- orthorhombic perovskite sodium uranate(V): r2SCAN+U bulk modulus 92 GPa
- Li3Sc(BO3)2 (No. 14): r2SCAN meta-GGA bulk modulus 99 GPa
- CuHf3S6 (No. 157): r2SCAN meta-GGA bulk modulus 55 GPa
- Ge5Se7 (No. 12): r2SCAN+rVV10 bulk modulus 32 GPa
- Cr4GaAlC2 (P-6m2): r2SCAN meta-GGA bulk modulus 166 GPa
- BaAg4Ga2 (No. 65): r2SCAN meta-GGA bulk modulus 61 GPa
- Sr7V4Te12O41 (No. 2): r2SCAN meta-GGA bulk modulus 40 GPa
- tavorite LiCr(PO4)F: r2SCAN+rVV10 bulk modulus 101 GPa
- K2Ti2F4BrCl3 (I4mm): SevenNet-0 (machine-learned potential) bulk modulus 42 GPa
- YSc3(BO3)4 (P-1): r2SCAN meta-GGA bulk modulus 168 GPa
- Ba2ZnSbAs (P21/m): r2SCAN+rVV10 bulk modulus 32 GPa
- V4Ni (No. 12): DFT (PBEsol) bulk modulus 204 GPa
- SrZnOTe (No. 62): r2SCAN meta-GGA bulk modulus 52 GPa
- ordered Sn0.6Ge0.4S2 (No. 164): rVV10 bulk modulus 38 GPa
- Ba3CaPt2O9 (No. 164): r2SCAN meta-GGA bulk modulus 134 GPa
- NiRh4Pt4 (No. 139): r2SCAN meta-GGA bulk modulus 251 GPa
- Na3MgHP2O8 (No. 2): r2SCAN meta-GGA bulk modulus 79 GPa
- CaLaNi (No. 63): r2SCAN meta-GGA bulk modulus 31 GPa
- Au2Al2SeS3 (C2), on the lattice of Ag2Al2SeS3: r2SCAN meta-GGA bulk modulus 34 GPa
- CaB2C6 (Cmmm): r2SCAN meta-GGA bulk modulus 138 GPa
- ScNi (No. 166): DFT (PBEsol) bulk modulus 120 GPa
- scheelite-type barium tungstate: AM05, under hydrostatic pressure bulk modulus 57 GPa; vs measured: bulk modulus = 57 GPa (scheelite, powder x-ray diffraction under pressure)
- Sc4CoNi2Pt (No. 166): r2SCAN meta-GGA bulk modulus 117 GPa
- Ho2OsGe2 (No. 12): r2SCAN meta-GGA bulk modulus 114 GPa
- LiPd7 (No. 225): r2SCAN meta-GGA bulk modulus 161 GPa
- Ba2YAlSe5 (No. 2): r2SCAN+rVV10 bulk modulus 38 GPa
- PbZnSSe (No. 156): DFT (PBEsol) bulk modulus 54 GPa
- Ba2LaSnSe5 (No. 36): r2SCAN+rVV10 bulk modulus 36 GPa
- V6RhGa (Pm-3): DFT (PBEsol) bulk modulus 211 GPa
- ordered Ba1.5Sr0.5LaTe3 (No. 12): r2SCAN+rVV10 bulk modulus 42 GPa
- BaTm2CuO5 (Pnma): r2SCAN meta-GGA bulk modulus 142 GPa
- Sr2Ca6Ir (Fm-3m): r2SCAN meta-GGA bulk modulus 17 GPa